## glassy Ni–W–Ta–B (50 at.% Ni, 10 at.% W, 6 at.% Ta and 34 at.% B)
r2SCAN results
remark: a learned potential made the glass; this method failed its lab check
combined electronic and vibrational thermal conductivity at 600 K: 8.91 W/(m·K)

## TiNbMnRh intermetallic (P4mm)
r2SCAN results
absorption cross section per unit volume of a small sphere in water from 400 to 700 nm: 11 μm²/μm³
absorption cross section per unit volume of a small sphere in water from 700 to 1350 nm: 3.6 μm²/μm³

## YScZr2P4 (P2/m)
r2SCAN results
bare conduction-electron plasma energy E_p: 4.98 eV
smallest principal Drude plasma energy ħω_p: 4.74 eV
lowest plasmon energy: 17.85 eV
percentage of solar radiation absorbed by an opaque slab: 53 %
light transmittance τ_v of a 10 nm layer: 42 %
hyperbolic bandwidth: 0.00 eV

## C20H24BrNO3 (P1)
r2SCAN + SOC results
valence-band spin-splitting energy: 0.00 meV
spin splitting Δ_CB: 0.00 meV

## Cr2YSi2C (P4/mmm)
r2SCAN results
C 2p electron count per atom (filled states): 3.2
centroid of the occupied C 2p PDOS (E_F = 0): -4.43 eV

## Y3Ni19B10 (C2/m)
r2SCAN results
B–B nearest-neighbor distance: 1.80 Å
d_NN(Ni–B): 2.02 Å
d_NN(Y–Ni): 2.76 Å
d_NN(Y–B): 2.77 Å

## carbon diselenide (P42/mnm), 3 GPa
rev-vdW-DF2 results
electron effective mass: 0.58 m_0

## paramelaconite (Cu4O3)
HSE06 results
calculated minimum vertical gap between the valence and conduction bands: 2.50 eV
observed: Cu4O3 (paramelaconite, I41/amd): smallest direct gap 1.37 eV (film, 300 K, UV-Vis-NIR transmission and reflectance)

## SrAu2SnS4 (strontium gold tin sulfide) (I222), (100)-oriented surface, film thickness 9.7 Å
PBEsol+D3(BJ) results
calculated minimum direct band gap: 1.605 eV

## ErPtSi (erbium platinum silicide) (Pnma)
r2SCAN results
average QTAIM charge of Er: 1.69 e
average QTAIM charge of Pt: -1.79 e
average QTAIM charge of Si: 0.09 e

## SrNiC2 (strontium nickel carbide) (Amm2)
HSE06 + SOC results
intrinsic electrical conductivity divided by the relaxation time at 300 K: 0.00011 ×10¹⁸ per Ω m s
intrinsic electrical conductivity divided by the relaxation time at 600 K: 0.046 ×10¹⁸ per Ω m s
intrinsic electrical conductivity divided by the relaxation time at 900 K: 0.46 ×10¹⁸ per Ω m s

## ordered CdS0.75Se0.25 (R3m)
PBEsol results
formation energy per atom: -0.62 eV per atom

## TiPtCu intermetallic (Cmcm)
r2SCAN results
Cu quadrupolar coupling magnitude: 5.73 MHz
highest Cu NQR frequency: 2.99 MHz

## bixbyite yttrium oxide, C_i diffusion, 4+ charge state
RPA+ on HSE06's orbitals results
remark: this method missed its lab check
barrier to long-range migration in 3D: 2.09 eV

## Ti2Nb4Ni9 intermetallic (P-1)
PBEsol results
bulk modulus B_0: 200 GPa

## SrSi6N8 (Imm2), n-type conduction
r2SCAN + SOC results
thermopower at 900 K for a doping level of 1e+18 cm⁻³: -688 μV/K
thermopower at 900 K for a doping level of 1e+19 cm⁻³: -489 μV/K
thermopower at 900 K for a doping level of 1e+20 cm⁻³: -292 μV/K
thermopower at 900 K for a doping level of 1e+21 cm⁻³: -108 μV/K